First-principles data

Task: estimate the r²SCAN result for Y2MoO6 (space group C2/c, no. 15).
Answer: bulk modulus 126 GPa

Q: What does r2SCAN+rVV10 give for AgZn2InSe4 (space group I-42m, no. 121)?
A: The bulk modulus is 61 GPa.

Q: What does r²SCAN give for MoPd2Ag (space group P4/mmm, no. 123)?
A: The bulk modulus is 176 GPa.

Q: What does r²SCAN give for CaYIr2Ga (space group Imm2, no. 44)?
A: The bulk modulus is 117 GPa.

Q: What does r²SCAN give for SrPdP (space group P63/mmc, no. 194)?
A: The bulk modulus is 81 GPa.

Task: estimate the PBE0 result for EuIrGe3 (space group I4mm, no. 107).
Answer: bulk modulus 98 GPa
In experiments on it, the bulk modulus is 101.4 GPa (powder, synchrotron XRD in neon).

Q: What does r²SCAN give for Ba3TiO5 (space group I4/mcm, no. 140)?
A: The bulk modulus is 75 GPa.

Task: estimate the r2SCAN+rVV10 result for Lu3PtAl3Ge2 (space group P-62m, no. 189).
Answer: bulk modulus 109 GPa

Q: What does r²SCAN give for Sr2In7 (space group P-3m1, no. 164)?
A: The bulk modulus is 41 GPa.

Task: estimate the r²SCAN result for LaAgSn (space group P63mc, no. 186).
Answer: bulk modulus 66 GPa

Q: What does r²SCAN give for LaGa3 (space group P63/mmc, no. 194)?
A: The bulk modulus is 69 GPa.

Q: What does r²SCAN give for cubic MoO3?
A: The bulk modulus is 232 GPa.